First-principles data

ZrSiO<sub>4</sub> [I4<sub>1</sub>/amd, tetragonal] (external pressure of 10 GPa) was studied in PET-OMAD-S (machine-learned potential), where its frequency of the lowest Γ-point optical mode (negative values denote imaginary frequencies) equals 91.64 cm⁻¹, its average linear thermal expansion coefficient at 300 K equals 1.834 10⁻⁶/K, its Grüneisen coefficient at a temperature of 300 K equals 0.536, its Cp (300 K) equals 99.00 J/(mol K) and its 298.15 K entropy equals 84.48 J/(mol K). Experiment gives ZrSiO4 (zircon, I41/amd) at ambient pressure a linear thermal expansion coefficient of 4.2 10⁻⁶/K (273 to 1273 K, mean over range), a Grüneisen parameter of 0.99 (from thermal expansion, bulk modulus and specific heat, from elastic constants), a heat capacity of 98.46 J/(mol K) (298 K) and a standard entropy of 84 J/(mol K) (298 K).
Within PET-OMAD-S (machine-learned potential), MnP-type PdSi [Pnma, orthorhombic] is found to have a frequency of the lowest Γ-point optical mode (negative values denote imaginary frequencies) of 93.03 cm⁻¹, an average linear thermal expansion coefficient at 300 K of 10.69 10⁻⁶/K, a Grüneisen coefficient at a temperature of 300 K of 1.948, a Cp (300 K) of 46.10 J/(mol K) and a 298.15 K entropy of 57.86 J/(mol K). Measurements on PdSi (Pnma) find a linear thermal expansion coefficient of 16 10⁻⁶/K.
intermetallic VPd<sub>2</sub> [Immm, orthorhombic] was studied in DFT-PBEsol, where its frequency of the lowest Γ-point optical mode (negative values denote imaginary frequencies) equals 142.0 cm⁻¹, its average linear thermal expansion coefficient at 300 K equals 9.301 10⁻⁶/K, its Grüneisen coefficient at a temperature of 300 K equals 2.181, its Cp (300 K) equals 73.32 J/(mol K) and its 298.15 K entropy equals 95.37 J/(mol K).
LiI (lithium iodide) [P6<sub>3</sub>mc, hexagonal] was studied in DFT-PBEsol, where its frequency of the lowest Γ-point optical mode (negative values denote imaginary frequencies) equals 27.54 cm⁻¹, its average linear thermal expansion coefficient at 300 K equals 18.99 10⁻⁶/K, its basal-plane linear expansion coefficient α<sub>⊥</sub> at 300 K equals 21.92 10⁻⁶/K, its c-axis coefficient of thermal expansion (CTE) at 300 K equals 13.12 10⁻⁶/K, its Grüneisen coefficient at a temperature of 300 K equals 0.761 and its Cp (300 K) equals 46.82 J/(mol K). When LiI (Fm-3m) is measured, the linear thermal expansion coefficient is 59.4 10⁻⁶/K (300 K). When LiI (NaCl structure, Fm-3m) is measured, the Grüneisen parameter is 2.19 (from thermal data). When LiI (NaCl type, Fm-3m) is measured, the linear thermal expansion coefficient is 58 10⁻⁶/K. When LiI (fcc) is measured, the heat capacity is 51 J/(mol K) (298 K). When LiI (rocksalt, Fm-3m) is measured, the linear thermal expansion coefficient is 56 10⁻⁶/K.
Within PET-OMAD-S (machine-learned potential), KBi2 [Fd-3m] is found to have a frequency of the lowest Γ-point optical mode (negative values denote imaginary frequencies) of 37.20 cm⁻¹, an average linear thermal expansion coefficient at 300 K of 25.45 10⁻⁶/K, a Grüneisen coefficient at a temperature of 300 K of 1.986, a Cp (300 K) of 77.58 J/(mol K) and a 298.15 K entropy of 170.22 J/(mol K).
Mn<sub>2</sub>B (manganese boride) [I4/mcm, tetragonal] was studied in PET-OMAD-S (machine-learned potential), where its frequency of the lowest Γ-point optical mode (negative values denote imaginary frequencies) equals 242.7 cm⁻¹, its average linear thermal expansion coefficient at 300 K equals 7.795 10⁻⁶/K, its Grüneisen coefficient at a temperature of 300 K equals 1.876, its Cp (300 K) equals 59.10 J/(mol K) and its 298.15 K entropy equals 51.69 J/(mol K). Measurements on it find a standard entropy of 66.4 J/(mol K) (tetragonal, 298 K).
Within PET-OMAD-S (machine-learned potential), CaGaGeH [P3m1, trigonal] is found to have a frequency of the lowest Γ-point optical mode (negative values denote imaginary frequencies) of 143.3 cm⁻¹, an average linear thermal expansion coefficient at 300 K of 23.99 10⁻⁶/K, a basal-plane linear expansion coefficient α<sub>⊥</sub> at 300 K of 5.775 10⁻⁶/K, a c-axis coefficient of thermal expansion (CTE) at 300 K of 60.43 10⁻⁶/K, a Grüneisen coefficient at a temperature of 300 K of 1.863 and a Cp (300 K) of 81.24 J/(mol K).
Sc<sub>3</sub>SnC (scandium tin carbide) [Pm-3m, cubic] was studied in PET-OMAD-S (machine-learned potential), where its frequency of the lowest Γ-point optical mode (negative values denote imaginary frequencies) equals 148.6 cm⁻¹, its average linear thermal expansion coefficient at 300 K equals 7.877 10⁻⁶/K, its Grüneisen coefficient at a temperature of 300 K equals 1.229, its Cp (300 K) equals 108.30 J/(mol K) and its 298.15 K entropy equals 125.65 J/(mol K).